Calculations on YScWO6 in P-31c with DFT (r2SCAN) yield an atomic volume of 12.8 Å^3/atom. With DFT (r2SCAN), we obtain for Ce3B2N4 in Immm, #71 an atomic volume of 12.9 Å^3/atom. Experimentally, it has a volume of 13.40 Å³/atom (diffraction). With DFT (r2SCAN), we obtain for Hf2MoAl3 in R-3m, #166 an atomic volume of 17.4 Å^3/atom. Calculations on CoAuAgIn2 in P3m1 with DFT (r2SCAN) yield an atomic volume of 19.3 Å^3/atom. Calculations on Ta4Ge in Cmmm, #65 with DFT (r2SCAN) yield an atomic volume of 17.4 Å^3/atom. Calculations on V2IrPd in P4/mmm, #123 with DFT (r2SCAN) yield an atomic volume of 14.0 Å^3/atom. Calculations on La2Pd2PNO2 in P4mm, #99 with DFT (r2SCAN) (remark: doubtful: this method may have relaxed the cell to another structure than the given one) yield an atomic volume of 17.5 Å^3/atom. Calculations on Ti3Co4 in I4/mmm, #139 with GAM yield an atomic volume of 13.4 Å^3/atom. With r²SCAN+D3(BJ), we obtain for In5NP3As in Imm2, #44 (-3% uniaxial strain along [100]) an atomic volume of 23.3 Å^3/atom. With DFT (r2SCAN), we obtain for Ba2CmSbO6 in R-3 an atomic volume of 15.7 Å^3/atom. Calculations on Ti3Zn4Al2 in C2/m, #12 with DFT (r2SCAN) yield an atomic volume of 15.2 Å^3/atom. Calculations on Sr3Sn2Si2 in Immm, #71 with DFT (r2SCAN) yield an atomic volume of 29.7 Å^3/atom. Calculations on Y2TaPdS6 in Pnma, #62 with r²SCAN+rVV10 yield an atomic volume of 21.1 Å^3/atom. Calculations on LaCuOTe in P4/nmm with DFT (LDA) yield an atomic volume of 19.0 Å^3/atom. Calculations on SnPbSi2Te6 in P312 with r²SCAN+rVV10 yield an atomic volume of 32.7 Å^3/atom. Calculations on Sc4InGaN2 in P-6m2, #187 with optB86b-vdW yield an atomic volume of 16.3 Å^3/atom. With SevenNet-0 (machine-learned potential), we obtain for Sr3GeO4 in Amm2, #38 an atomic volume of 16.9 Å^3/atom. With DFT (r2SCAN), we obtain for ScNi6Cu6 in Immm an atomic volume of 11.9 Å^3/atom. With DFT-PBEsol, we obtain for Ga2AlP2N in Cm an atomic volume of 16.7 Å^3/atom. With MS1, we obtain for ScTiNi4 in F-43m, #216 an atomic volume of 12.8 Å^3/atom. Calculations on Mg6RuS6O2 in I4/mmm, #139 with PET-OMat-S (machine-learned potential) yield an atomic volume of 17.1 Å^3/atom. Calculations on Tl2MnU2Se6 in C2/m, #12 with r²SCAN+rVV10 yield an atomic volume of 29.9 Å^3/atom. Calculations on WSeTe in P3m1 with rev-vdW-DF2 yield an atomic volume of 23.1 Å^3/atom. Calculations on Y2MgFe2 in Cmmm, #65 with DFT (r2SCAN) yield an atomic volume of 22.3 Å^3/atom.